First-principles data

When Tc3CrLaSr3O12 in P1 is calculated with r2SCAN+U, the ρ_calc is 6.37 g/cc.
When C15 BiAu2 is calculated with HSEsol, the calculated band gap is 0.00 eV. In experiments on it, the band gap is 0 eV (a metal, no gap).
When CaS·2H2O in P4mm is calculated with r2SCAN+rVV10, the heat of formation is -1.36 eV atom⁻¹.
We ran DFT-PBEsol on the (110) surface plane of ZrNF in F-43m (3.6 Å thick film) and found that its valence band maximum below the vacuum level is 5.68 eV.
When SnCaCs2S4 in I-42m is calculated with DFT-r2SCAN, the ρ_calc is 3.60 g/cc, the energy above the lowest-energy combination of other phases is 99 meV/atom and the cohesive energy per atom is 3.69 eV atom⁻¹.
When rock-salt RbCl in Fm-3m (at a pressure of 1 GPa) is calculated with SCAN, the volume per atom is 33.9 Å³/atom. When RbCl (Fm-3m) at ambient pressure is measured, the volume is 35.60 Å³/atom (diffraction).
We ran DFT-r2SCAN on CaNa2C4 in P-4m2 and found that its calculated band gap is 3.87 eV.
When RhTa in P4/mmm is calculated with DFT-PBEsol, the magnetic moment per atom is 0.00 Bohr magnetons per atom.
When ZrSiC2 in P3m1 is calculated with PET-OMAD-S (machine-learned potential), the VRH shear modulus G is 53.38 GPa, the aggregate Young's modulus Y (VRH) is 143.9 GPa, the single-crystal elastic constant C11 is 270.0 GPa, the single-crystal elastic constant C12 is 84.34 GPa, the single-crystal elastic constant C13 is 118.1 GPa and the single-crystal elastic constant C33 is 235.1 GPa.
We ran r2SCAN+U on CrCoHTeO6 in Pc and found that its ρ_calc is 5.64 g/cc and its energy above the lowest-energy combination of other phases is 32 meV/atom.
When MoSBr in F-43m is calculated with r2SCAN+rVV10, averaged at 300 K, the average effective mass of holes is 12.809 m_0.
We ran DFT-r2SCAN on BiLu4O4Br in P-1 and found that its ρ_calc is 9.58 g/cc, its energy above the lowest-energy combination of other phases is 13 meV/atom and its cohesive energy per atom is 6.28 eV atom⁻¹.
We ran r2SCAN+rVV10 with independent particles and HSE06's gap, at 589 nm on Cd2SnO4 in Pbam and found that its birefringence at 589 nm (if below the direct band gap) is 0.009 and its refractive index n at 589 nm (below the direct band gap) is 2.15.
We ran r2SCAN+D4 on ZrTe4Se in Cmcm and found that its magnetic moment per atom is 0.00 Bohr magnetons per atom.
We ran DFT-PBE on Rb2Zn3S4 in Ibam and found that its magnetic moment per atom is 0.00 Bohr magnetons per atom.
We ran MACE-MPA-0 (machine-learned potential) on NbTiCAs in P4/mmm and found that its minimum optical phonon frequency ω_min at the Γ point (imaginary modes negative) is -221.5 1/cm.